Computed values

Au4Ga3Sn3 (space group P3m1)
functional: DFT (r2SCAN)
ρλ product along the least favorable axis: 20.7 ×10⁻¹⁶ Ω m²

Ba3IrIn2 (space group C2/c, #15)
functional: DFT (r2SCAN)
EFG Vzz (In): -18.8 ×10²¹ V/m²
ηQ(In): 0.23
magnitude of CQ(In): 351 MHz
max. NQR freq. (In): 58.2 MHz

MgBi2 (space group I4/mmm, #139)
functional: r2SCAN+rVV10
computed band gap energy Eg of the free-standing monolayer: 0.00 eV

Rb2LaCeTe4 (space group P2/m, #10)
functional: r2SCAN+rVV10
ΔHf: -1.7 eV per atom

PbNiO3 (space group R3c, #161)
functional: r2SCAN+U
electron effective mass: 0.27 m0

BiZnFeO5 (space group P21/c, #14)
functional: r2SCAN+U shifted to the HSE06 gap
computed absorption threshold measured from the band-gap energy: 0.33 eV
direct absorption edge (α = 10 μm⁻¹): 3.01 eV
coefficient of direct absorption for 589 nm light: 2.0 per μm
limiting efficiency of a 0.5-micrometre-thick solar cell based on the direct absorption spectrum: 19.4 %

D024 ZrPd3 (space group P63/mmc, #194)
functional: DFT (r2SCAN)
zirconium phonon band centre: 152 1/cm
palladium phonon band centre: 143 1/cm

AlTaO4 (space group Pbcn)
functional: DFT (r2SCAN)
average volume per atom: 10 Å³ per atom
measured: volume = 10.06 Å³/atom (diffraction)

TeO3 (21-31) surface (space group R-3c, #167)
functional: DFT (r2SCAN)
surface ionization energy: 6.3 eV

BeZn4SeTe4 (space group Imm2, #44), +1% biaxial strain in the (100) plane
functional: DFT-PBEsol
average volume per atom: 26 Å³ per atom

YFe4Al (space group F-43m, #216)
functional: r2SCAN, at 300 K with vibrations
phonon-corrected volume V at 300 K from the r2SCAN meta-GGA: 15.18 Å³ per atom

Ag3GeO4 (space group P-1, #2)
functional: DFT (r2SCAN)
shear modulus of elasticity: 15 GPa
modulus of elasticity: 42 GPa